Computed values

We ran HSEsol on monoclinic TiNiAl6 (C2) (-0.8% uniaxial strain along [100]) and found that its average volume per atom is 14.5 Å³/atom. We ran DFT-r2SCAN on rhombohedral ordered Mg0.8Cd0.2Te (R3m) and found that its average volume per atom is 34.1 Å³/atom. When tetragonal TiNb2CoCu6 (P4mm) is calculated with DFT (LDA), the average volume per atom is 12.6 Å³/atom. We ran r2SCAN+rVV10 on triclinic C10H23NO4 (P-1) and found that its average volume per atom is 7.5 Å³/atom. We ran PET-OMat-S (machine-learned potential) on orthorhombic Al4NPAs2 (Amm2) and found that its average volume per atom is 19.0 Å³/atom. We ran r2SCAN+rVV10 on tetragonal Tl2ZnSnSe4 (I-42m) and found that its average volume per atom is 26.8 Å³/atom. When trigonal La3As2 (P-3m1) is calculated with r2SCAN+rVV10, the average volume per atom is 33.5 Å³/atom. When rhombohedral MgCu (R-3m) is calculated with DFT-r2SCAN, the average volume per atom is 15.6 Å³/atom. We ran HSE12s on monoclinic Hf2Zr4BC3 (C2) and found that its average volume per atom is 15.7 Å³/atom. When Cd3PCl3 (P-3m1) is calculated with r2SCAN+rVV10, the average volume per atom is 25.6 Å³/atom. In experiments on it, the volume is 25.71 Å³/atom (diffraction). We ran r2SCAN+rVV10 on monoclinic SbAsP2 (Cm) and found that its average volume per atom is 23.3 Å³/atom. We ran r2SCAN+D3(BJ) on PdTeSe (P-3m1) (4 + 4 superlattice) and found that its average volume per atom is 22.0 Å³/atom. We ran BEEF-vdW on rock-salt RbI (Fm-3m) and found that its average volume per atom is 54.1 Å³/atom. Measurements on it find a volume of 49.21 Å³/atom (diffraction). We ran r2SCAN+rVV10 on tetragonal Cs2TlCu2Br7 (I4/mmm) and found that its average volume per atom is 30.1 Å³/atom. When rhombohedral TlInCl3 (R3) (-0.75% biaxial strain in the (0001) plane) is calculated with SevenNet-0 (machine-learned potential), the average volume per atom is 33.4 Å³/atom. We ran DFT-r2SCAN on trigonal Hf2Zr2Hg2CN2 (P-3m1) and found that its average volume per atom is 15.4 Å³/atom.